Simulation summary

Ta-Nb-Au compound TaNb₃Au₂ (Amm2, #38) / GGA-PBEsol / volume 17 Å³ per atom
AgAuCuPSe4 (I-4) / GGA-PBEsol / formation energy 0.0 eV per atom
GaCdSbTe (R3m, #160) / r²SCAN / hole effective mass in the Fröhlich model 0.28 m₀ / electron Fröhlich mass 0.032 m₀
manganese iron osmium silicide Mn₂FeOsSi₈ (I4/mmm, #139) / PET-OMat-S (machine-learned potential) (remark: doubtful: the cell and its end members may not have kept one structure) / energy of mixing ΔE_mix (reference states: MnFeSi₄ and MnOsSi₄, both in space group P4/mmm) 16.30 meV per atom
zircon VLuO₄, +2.4% uniaxial strain along [001], other dimensions held / GGA-PBEsol / calculated VBM–CBM gap 2.9 eV [lab value: unstrained VLuO4 (I41/amd): band gap = 3.87 eV (luminescence excitation spectra)]
Y-Cu-In-Ga compound Y₂Cu₃InGa₄ (C222, #21), Sn atom occupying a Ga lattice site (site 1 of 3), 1 in 12 / PET-OMat-S (machine-learned potential) / ΔE_sub 0.3 eV
BAs (P6₃mc, #186), H interstitial / the study of a defect (r2SCAN, against HSE06's band edges) / E_f(defect) at EF = (EV + EC)/2 for the most favorable chemical potentials 3.06 eV
Ti2TaAl9 (Fmmm), neutral Ti vacancy, 36-atom cell, from the pure elements / r²SCAN / formation energy E_f 2.5 eV